Calculated properties

[PBE] orthorhombic SiTiY in Pnma: largest atomic moment = 0.61 μB, magnetisation = 0.21 T, size of the spin polarisation at Fermi level = 12 %, lead of parallel spins over the best other order = 6 meV per magnetic atom
[PBE+U] cubic Ac2MnNiO6 in Fm-3m: largest atomic moment = 2.83 μB, magnetisation = 0.47 T, lead of parallel spins over the best other order = 48 meV per magnetic atom
[r2SCAN+U] orthorhombic F4MnZn in Pnc2: largest atomic moment = 4.22 μB, magnetisation = 0.00 T, lead of parallel spins over the best other order = -8.4 meV per magnetic atom
[r2SCAN+U] Mg2NiRhO6 in R3: largest atomic moment = 1.39 μB, magnetisation = 0.12 T, size of the spin polarisation at Fermi level = 100 %
[r2SCAN] cubic MnSc2Se4 in Fd-3m: largest atomic moment = 4.30 μB, magnetisation = 0.00 T, lead of parallel spins over the best other order = -5 meV per magnetic atom; vs observed: ordered moment = 3.57 μB (for Mn, 1.25 K, neutron powder diffraction), saturation moment per atom = 0.6786 μB (single crystal, in a saturating field, 0.5 K, pulsed-field magnetization to 23 T)
[r2SCAN+U+rVV10] monoclinic Fe3Na2O6 in C2/m: largest atomic moment = 3.95 μB, magnetisation = 0.37 T, lead of parallel spins over the best other order = -6 meV per magnetic atom
[r2SCAN+rVV10] orthorhombic AuRbSe3U in Cmcm (remark: the magnetic order is undecided): largest atomic moment = 2.04 μB, magnetisation = 0.14 T, lead of parallel spins over the best other order = 0.0 meV per magnetic atom
[r2SCAN] rhombohedral LiNbO8Rh3 in R-3m (remark: the magnetic order is undecided): largest atomic moment = 0.17 μB, magnetisation = 0.08 T, size of the spin polarisation at Fermi level = 81 %, lead of parallel spins over the best other order = 0.0 meV per magnetic atom
[r2SCAN+U] tetragonal CsMnNbO4 in I-4: largest atomic moment = 4.04 μB, magnetisation = 0.00 T, lead of parallel spins over the best other order = -6 meV per magnetic atom
[r2SCAN] monoclinic Cu3K4O6 in C2/m: largest atomic moment = 0.29 μB, magnetisation = 0.05 T, size of the spin polarisation at Fermi level = 100 %, lead of parallel spins over the best other order = 0.0 meV per magnetic atom
[r2SCAN+rVV10] trigonal Br6CrCs2Na in P-3m1: largest atomic moment = 2.87 μB, magnetisation = 0.00 T, lead of parallel spins over the best other order = -2 meV per magnetic atom
[r2SCAN] orthorhombic Ni2S4Sn in Cmmm: largest atomic moment = 1.31 μB, magnetisation = 0.00 T, lead of parallel spins over the best other order = -317 meV per magnetic atom
[r2SCAN+rVV10] monoclinic H3Mn3NS3 in P2_1/m: largest atomic moment = 4.28 μB, magnetisation = 0.00 T, lead of parallel spins over the best other order = -114.5 meV per magnetic atom
[r2SCAN] trigonal Co7Mo9N16 in P-3m1 (remark: the magnetic order is undecided): largest atomic moment = 2.24 μB, magnetisation = 0.15 T, size of the spin polarisation at Fermi level = 31 %
[r2SCAN+rVV10] hexagonal BaNiSb in P-6m2 (remark: the magnetic order is undecided): largest atomic moment = 0.14 μB, magnetisation = 0.02 T, size of the spin polarisation at Fermi level = 39 %, lead of parallel spins over the best other order = 0.0 meV per magnetic atom
[r2SCAN+rVV10] rhombohedral gadolinium oxide bromide in R-3m: largest atomic moment = 6.86 μB, magnetisation = 0.00 T, lead of parallel spins over the best other order = -4 meV per magnetic atom
[r2SCAN] monoclinic As3Fe2NaZn2 in P2/c: largest atomic moment = 3.03 μB, magnetisation = 0.00 T, size of the spin polarisation at Fermi level = 0.0 %, lead of parallel spins over the best other order = -144 meV per magnetic atom
[r2SCAN] NaCoN in Cmcm: largest atomic moment = 2.04 μB, magnetisation = 0.00 T, lead of parallel spins over the best other order = -72 meV per magnetic atom
[r2SCAN] cubic Mn2NiZn in Fm-3m: largest atomic moment = 3.72 μB, magnetisation = 1.82 T, size of the spin polarisation at Fermi level = 23 %, lead of parallel spins over the best other order = 52.6 meV per magnetic atom
[PBE] orthorhombic CoF3Na in Pnma: largest atomic moment = 2.50 μB, magnetisation = 0.00 T, lead of parallel spins over the best other order = -80 meV per magnetic atom; vs observed: ordered moment = 2.89 μB (for Co, at 4 K, by neutron diffraction, on a powder)
[r2SCAN] hexagonal ferrous selenide in P6_3/mmc: largest atomic moment = 3.29 μB, magnetisation = 0.00 T, size of the spin polarisation at Fermi level = 0.0 %, lead of parallel spins over the best other order = -179 meV per magnetic atom
[r2SCAN] VBe12 in I4/mmm: largest atomic moment = 0.81 μB, magnetisation = 0.00 T, size of the spin polarisation at Fermi level = 0.0 %, lead of parallel spins over the best other order = -18 meV per magnetic atom
[r2SCAN+U] monoclinic dibarium ferrite in C2/m: largest atomic moment = 3.78 μB, magnetisation = 0.00 T, lead of parallel spins over the best other order = -273 meV per magnetic atom; vs observed: BaFeO2.5 (monoclinic vacancy-ordered perovskite, P21/c): ordered moment = 4.2 μB (for Fe, 300 K, neutron powder diffraction)
[r2SCAN] TiNi2Rh in P4/mmm: largest atomic moment = 0.42 μB, magnetisation = 0.17 T, size of the spin polarisation at Fermi level = 58 %, lead of parallel spins over the best other order = 23 meV per magnetic atom
[r2SCAN+U] NbVF8 in Cmmm: largest atomic moment = 1.43 μB, magnetisation = 0.00 T, lead of parallel spins over the best other order = -4 meV per magnetic atom
[r2SCANh] alpha-iron sesquioxide in R-3c: largest atomic moment = 3.86 μB, magnetisation = 0.00 T, lead of parallel spins over the best other order = -284 meV per magnetic atom; vs observed: ordered moment = 4.9 μB (α, for Fe), saturation magnetisation = 0.003 T (α, 298 K, canted antiferromagnet, weak moment)
[r2SCAN+U] monoclinic CrMn7O12 in C2/c (remark: the magnetic order is undecided): largest atomic moment = 3.44 μB, magnetisation = 1.72 T, lead of parallel spins over the best other order = 1 meV per magnetic atom
[r2SCAN] orthorhombic BiTh in Cmcm: largest atomic moment = 0.45 μB, magnetisation = 0.15 T, size of the spin polarisation at Fermi level = 32 %, lead of parallel spins over the best other order = 5 meV per magnetic atom
[r2SCAN] hexagonal BEuGaO4 in P6_3 (remark: the magnetic order is undecided): largest atomic moment = 6.78 μB, magnetisation = 0.97 T, lead of parallel spins over the best other order = 1 meV per magnetic atom
[r2SCAN+U] WO(PO4) in Pna21: largest atomic moment = 0.41 μB, magnetisation = 0.12 T, lead of parallel spins over the best other order = 1 meV per magnetic atom
[r2SCAN+rVV10] tetragonal europous sulfate in I-42m: largest atomic moment = 6.79 μB, magnetisation = 0.98 T, lead of parallel spins over the best other order = 1 meV per magnetic atom
[r2SCAN+U+rVV10] WTcCl6 in C2: largest atomic moment = 1.83 μB, magnetisation = 0.00 T